First-principles data

According to r2SCAN meta-GGA, ZnSiCO (space group R3m) has a calculated density of 4.66 g/cm^3, an energy above the convex hull of competing phases of 166 meV/atom and a cohesive energy Ec of 5.19 eV/atom.

According to r2SCAN meta-GGA, CuAgAu (space group C2/m) has a color coordinate L* of 86, a colour parameter a* of 5, a b* of 13 and a chroma C* of 14.

At the HSE06+D3 level, C18H12N4 (space group P-1) (-1.5% biaxial strain parallel to (001)) shows an average electron effective mass of 1.63 m_0.

At the r2SCAN meta-GGA level, Ta2FePtSn2 (space group I-42d) (T/K = 300) shows a 50% thermal conductivity accumulation frequency of 56 1/cm and a 90% thermal conductivity accumulation frequency of 125 1/cm.

As measured, Ca2Ir3Al9 (Cmcm) has a volume of 16.87 Å³/atom (293 K, diffraction). At the r2SCAN meta-GGA level, Ca2Ir3Al9 (space group C2/c) shows a volume of 16.9 Å3/atom.

At the r2SCAN+rVV10 level, amorphous BCNH (atomic ratio B:C:N:H = 40:26:29:5, 2.965 g/cc) (remark: a learned potential made the glass; the glass is under strong stress; this method failed its lab check; its conductivities tend to be low) shows an Allen-Feldman thermal conductivity at 300 K of 1.98 W/(m·K) and a coefficient of thermal diffusivity at 300 K of 0.837 mm²/s.

According to r2SCAN+U+rVV10, Ca3FeCl8 (space group C222) has a density-of-states mass of conduction electrons of 10 m_0, a CB effective density of states at 300 K of 8.2e+20 per cm³, a splitting between the lowest CB and the next like-spin CB of 0.00 eV, an energy separation to the opposite-spin conduction band minimum of 1.28 eV, an effective mass of holes of 12 m_0 and a valence-band density-of-states effective mass of 7.7 m_0.

At the r2SCAN+rVV10 level, amorphous In40Zn40Ga10Sn10 oxide (remark: a learned potential made the glass) shows a mass density (ρ) of 6.31 g/cm^3.

According to r2SCAN+rVV10, Ba4AuBi2 (space group R-3m) has a Bader volume averaged over Ba sites of 32.3 Å³, a Bader volume averaged over Au sites of 38.0 Å³ and a Bader volume averaged over Bi sites of 60.2 Å³.

At the r2SCAN meta-GGA level, TaW (space group P2_1/m) shows an imaginary permittivity ε″ at 633 nm of 22.

According to r2SCAN+U, Zn3MnFe8O16 (space group P-4m2) has a net magnetization of 0.00 μB/atom.

At the HSE06 hybrid DFT level, NaTlCu2F8 (space group I422) shows a theoretical lowest direct bandgap of 4.31 eV and a theoretical fundamental gap including spin–orbit effects of 4.31 eV.

According to r2SCAN meta-GGA, AgBi2Sb (space group Pmmm) has a ΔEf of 0.18 eV/atom.

According to PET-OMAD-S (machine-learned potential), Cd4HgSeTe4 (space group I-4m2) has a lowest optical phonon frequency at Γ (imaginary shown as negative) of 20.90 1/cm.

According to PET-OMat-S (machine-learned potential), CdSnSTe (space group P2_1/m) has a volume of 27.1 Å3/atom.

At the r2SCAN+rVV10 level, NbO(110) with a RuO2(110) overlayer, fit 2 shows an ideal work of separation of 3.52 J/m², a shortest nearest-neighbor distance across the interface of 1.90 Å and an interfacial contact potential of 3.21 eV.

At the r2SCAN and HSE06 level, La3MnGaS7 (space group P63) (remark: signs depend on the cell's orientation) shows a piezoelectric charge constant (d14) of 1.4 pC/N, a piezoelectric charge constant (d15) of -3.1 pC/N, a piezoelectric charge constant (d31) of -17.4 pC/N and a piezoelectric charge constant (d33) of 50.1 pC/N.

According to r2SCAN meta-GGA, NiCu (space group P4/nmm) has a d ln M/d ln V of 1.18 and an incompressibility K of 187 GPa.

At the HSE06 hybrid DFT level, Cs2AuHgCl (space group P4/nmm) shows a theoretical band gap of 0.33 eV.

At the DFT-LDA level, carbon dioxide (CO2) (space group P4_2/mnm) (starting from the P41212 structure) (remark: doubtful: it includes the strain energy of another functional's geometry) shows a total-energy difference E − E_P42/mnm of 0.43 meV/atom.

According to HSE06 hybrid DFT, CsHIBr (space group Pm) has a theoretical lowest direct bandgap of 5.01 eV, a theoretical fundamental gap including spin–orbit effects of 4.77 eV and a theoretical direct gap Eg,dir with spin-orbit coupling included of 4.77 eV.

At the B3PW91 level, GaB2P3 (space group P3m1) shows a theoretical min. direct gap of 2.507 eV.

Experimentally, CoSi2 (Fm-3m) has a volume of 12.87 Å³/atom (diffraction). At the DFT-LDA level, CoSi2 (space group I4/mcm) shows a volume of 11.7 Å3/atom.

At the r2SCAN+rVV10 shifted to the HSE06 gap level, NH4Sm(C2O4)(SO4)·H2O (space group P21/c) (remark: 4f levels left out) shows a direct absorption edge (α = 1 μm⁻¹) of 5.38 eV, a theoretical absorption threshold measured from the band-gap energy of 0.14 eV, a direct absorption edge (α = 10 μm⁻¹) of 6.53 eV, a linear absorption coefficient (direct transitions, 589 nm) of 0.00 per μm and an ideal solar cell efficiency η (thickness L = 0.5 μm, direct absorption) of 0.0 %.

At the SevenNet-0 (machine-learned potential) level, NiCu2 (space group C2/m) (keeping the PtCu2 lattice) shows a lowest optical phonon frequency at Γ (imaginary shown as negative) of 66.45 1/cm.

At the DFT (PBEsol) level, Sr2HfSe4 (space group I4/mmm) shows a bulk modulus of 55 GPa.

According to r2SCAN shifted to the HSE06 gap, lanthanum yttrium oxide (LaYO3) (space group Imma) has a direct absorption edge (α = 1 μm⁻¹) of 5.68 eV, a theoretical absorption threshold measured from the band-gap energy of 0.47 eV, a direct absorption edge (α = 10 μm⁻¹) of 5.97 eV, a linear absorption coefficient (direct transitions, 589 nm) of 0.00 per μm and an ideal solar cell efficiency η (thickness L = 0.5 μm, direct absorption) of 0.0 %.

According to HSE06 hybrid DFT, In3AlP2As2 (space group C2) has a theoretical largest gap near EF of 1.472 eV and a theoretical energy separation between the highest filled and lowest empty states of 1.472 eV.

According to HSE06 with spin–orbit coupling, Sr8CaP6 (space group R-3) has a Seebeck coefficient S of the undoped material at 600 K of -64 μV K⁻¹ and a Seebeck coefficient S of the undoped material at 900 K of -85 μV K⁻¹.

According to r2SCAN meta-GGA, Y3NiZn2Al3 (space group P-62m) has a volume of 19.5 Å3/atom.

At the r2SCAN meta-GGA level, V2Fe3Rh3 (space group Pmmm) shows a color coordinate L* of 85, a colour parameter a* of -2, a b* of -1 and a chroma C* of 2.

According to r2SCAN+rVV10 shifted to the HSE06 gap, Cs4SrSn3Se9 (space group R3) has a RI (long-wavelength limit) of 2.27, a clamped-ion dielectric permittivity ε(∞) of 5.17, a 589 nm refractive index of 2.46, a Δn(λ → ∞) of 0.042, a double refraction for 589 nm light of 0.061 and a direct absorption edge (α = 1 μm⁻¹) of 2.74 eV.